Calculated properties

[r²SCAN+rVV10] C7H7N3O2 in Pc: volume per atom = 9.1 A^3/atom [measured: volume = 9.57 Å³/atom (120 K, diffraction)]
[r2SCAN] ZnHf4N3 in P6_3/mmc, No. 194: Im ε_inter at ħω = 0.5 eV = 54, Im ε_inter at ħω = 0.75 eV = 55, Im ε_inter at ħω = 1 eV = 54, Im ε_inter at ħω = 1.25 eV = 42, Im ε_inter at ħω = 1.5 eV = 28, Im ε_inter at ħω = 2 eV = 18
[r²SCAN+rVV10] Mg2NF(001)/SrSe(100) stack: work of separation per unit area = 0.553 J m⁻², shortest interfacial contact distance = 2.44 angstrom, interface dipole (ID) = -0.316 eV
[HSE06 with spin–orbit coupling] pyrochlore yttrium hafnate, CB electrons: absolute Seebeck coefficient S(T = 600 K) at doping level N = 1e+18 cm⁻³ = -528 uV/K, absolute Seebeck coefficient S(T = 600 K) at doping level N = 1e+19 cm⁻³ = -332 uV/K, absolute Seebeck coefficient S(T = 600 K) at doping level N = 1e+20 cm⁻³ = -152 uV/K, absolute Seebeck coefficient S(T = 600 K) at doping level N = 1e+21 cm⁻³ = -42 uV/K
[PBEsol] Ti2CdN in Cmcm, No. 63, lattice parameters set to Zr2CdN values (remark: without LO-TO splitting): top zone-centre optical mode = 503 cm⁻¹
[r2SCAN] Ba3SrTi4O12 in I4mm, No. 107: theoretical density = 5.77 g/cm^3, energy relative to the most stable decomposition products = 6 meV per atom, cohesion energy = 6.45 eV atom⁻¹
[r2SCAN] VCoNiPt in Pmmm, No. 47: Drude plasma frequency = 4.17 eV, rms Fermi velocity ⟨v_F²⟩^(1/2) = 3.44 ×10⁵ m/s, figure of merit ρ0λ = 11.0 ×10⁻¹⁶ Ω m², lowest plasma frequency ωp = 4.00 eV, plasma frequency along the direction where it is highest = 4.27 eV, electrical resistivity times electron mean free path (ρ·λ) for transport along the best axis = 10.3 ×10⁻¹⁶ Ω m²
[r²SCAN+rVV10] hexagonal BN(0001)/TiO2(110) [P4_2/mnm] stack: work of separation per unit area = 0.322 J m⁻², shortest interfacial contact distance = 2.85 angstrom, interface dipole (ID) = 0.00736 eV
[r²SCAN+SOC] CdPdAu6 in I4/mmm, No. 139, under 2 GPa pressure: volume per atom = 17.0 A^3/atom
[r²SCAN+rVV10] TaSi2(0001)/Sn(110) stack, coincidence cell 3: work of separation per unit area = 2.08 J m⁻², shortest interfacial contact distance = 2.67 angstrom, work function of the film minus that of the substrate = -0.241 eV
[PBEsol] BaLa2Pt in R-3m, No. 166: elastic stiffness constant C13 = 10.56 GPa, elastic stiffness constant C33 = 32.65 GPa, elastic stiffness constant C44 = 6.56 GPa, isotropic Poisson ratio (VRH) = 0.330, polycrystalline longitudinal sound velocity = 2.143 km/s, transverse sound velocity vt of the polycrystalline aggregate = 1.079 km/s
[r2SCAN] Ba2CuAu6Ga in R-3m, No. 166: DOS(EF) = 0.37 per eV per atom
[r2SCAN] Be3WN4 in Pmn2_1, No. 31: EFG Vzz (W) = 9.39 ×10²¹ V/m², W quadrupolar asymmetry parameter ηQ = 0.22
[HSE06] In2Te2Se in Cc: high-frequency dielectric constant ε∞ = 7.70, refr. index = 2.77, birefringence δ = 0.081, sub-bandgap reflectance = 0.221, electronic part of the polarisability (αel) = 28.0 Å³ per formula unit
[r2SCAN] α-titanium in P6_3/mmc, No. 194: thermal expansion coefficient along the a axis at room temperature = 9.1 ×10⁻⁶ K⁻¹, linear thermal expansion coefficient αb at room temperature = 9.1 ×10⁻⁶ K⁻¹, c-axis CTE at room temperature = 3.5 ×10⁻⁶ K⁻¹ [measured: linear thermal expansion coefficient = 9.9 10⁻⁶/K (α (hcp), in the basal plane, 298 K), linear thermal expansion coefficient = 6.51 10⁻⁶/K (polycrystal, along c, 300 K, X-ray diffraction)]
[r2SCAN] low-temperature Co3Sn2: total spin moment (SOC included) = 4.26 μB per formula unit
[r2SCAN] SrRh2Ga9 in P6/mmm: real part of the relative permittivity at 633 nm = -4.2, absorptive part ε2 of the complex permittivity for 633 nm light = 40
[r2SCAN] Zr4Nb2Au3C3 in C2/c, No. 15: Drude plasma frequency = 2.86 eV, rms Fermi velocity ⟨v_F²⟩^(1/2) = 2.94 ×10⁵ m/s, figure of merit ρ0λ = 19.9 ×10⁻¹⁶ Ω m², lowest plasma frequency ωp = 1.65 eV, plasma frequency along the direction where it is highest = 3.42 eV, electrical resistivity times electron mean free path (ρ·λ) for transport along the best axis = 14.7 ×10⁻¹⁶ Ω m²
[r²SCAN+rVV10] glassy Si0.56Mg0.44O0.654N0.604 (remark: a learned potential made the glass): mass per unit volume = 2.89 g/cm^3
[r2SCAN] Ca2IrPtAl4 in Amm2, No. 38: Drude plasma frequency = 4.35 eV, rms Fermi velocity ⟨v_F²⟩^(1/2) = 5.67 ×10⁵ m/s, figure of merit ρ0λ = 15.6 ×10⁻¹⁶ Ω m², lowest plasma frequency ωp = 3.05 eV, plasma frequency along the direction where it is highest = 5.06 eV, electrical resistivity times electron mean free path (ρ·λ) for transport along the best axis = 12.0 ×10⁻¹⁶ Ω m²
[r²SCAN+rVV10 shifted to the HSE06 gap] BePH in C2/m: theoretical optical absorption onset relative to Eg = 0.07 eV, absorption threshold for vertical transitions at α = 10 μm⁻¹ = 4.02 eV, α_direct at λ = 589 nm = 0.00 per μm, photovoltaic efficiency limit of a 0.5 μm film from direct optical transitions = 15.1 %
[r²SCAN with HSE06 band edges] Bi2Ti4O11 in C2/c, interstitial Ti (remark: further charges may be stable): free-to-bound emission linewidth at room temperature (hole capture in charge state 0) = 0.49 eV
[r²SCAN+rVV10] Ag2CdSiTe4 in I-42m, No. 121: Si–Te nearest-neighbor distance = 2.53 angstrom, Ag–Te nearest-neighbor distance = 2.75 angstrom, Cd–Te nearest-neighbor distance = 2.86 angstrom
[r²SCAN+rVV10] CsNaSrCl4 in P2_1/m, No. 11: volume per atom = 31.9 A^3/atom
[r2SCAN] AgIrF7 in Pnma, No. 62: magnitude of the Ag spin magnetic moment with spin-orbit coupling = 0.33 Bohr magnetons, magnitude of the Ir spin magnetic moment with spin-orbit coupling = 0.83 Bohr magnetons
[HSE06] PtRhAl2 in I-4m2 (remark: doubtful: it includes the strain energy of another functional's geometry): formation enthalpy = -1.04 eV atom⁻¹
[r2SCAN] Ag2GaAl2 in R-3m, No. 166: CIE 1976 lightness = 92, color coordinate a* = 0.00, b* (CIELAB color) = -1, CIELAB chroma = 1
[r²SCAN+rVV10] C8H12F6N4O6S2Zn in P-1: 2p-projected electron count per N site in the occupied bands = 3.3, N 2p-band center vs. VBM (occupied states) = -3.91 eV, 1s-projected electron count per H site in the occupied bands = 0.6, H 1s-band center vs. VBM (occupied states) = -4.79 eV, 3p-projected electron count per S site in the occupied bands = 1.4, S 3p-band center vs. VBM (occupied states) = -6.70 eV
[r2SCAN] Mg2Ag4Au3 in C2/m, No. 12: K0 = 106 GPa
[r2SCAN] NaTaBr6 in C2/m, No. 12, two-dimensional structure, 2-layer slab: surface ionization potential (IP) = 7.26 eV
[r2SCAN] ScNb6Sn6 in P6/mmm: volume-normalized absorption cross section of a small nanosphere in water (400–700 nm) = 14 μm²/μm³, volume-normalized absorption cross section of a small nanosphere in water (700–1350 nm) = 4.7 μm²/μm³
[r2SCAN] SrZrTeO6 in P-31c, No. 163, temp. 300 K: third-order anharmonic force in classically sampled thermal configurations as a percent of the harmonic force = 14, percent of heat-carrying phonon scattering due to four-phonon processes = 5, tunnelling contribution as a percentage of thermal conductivity = 5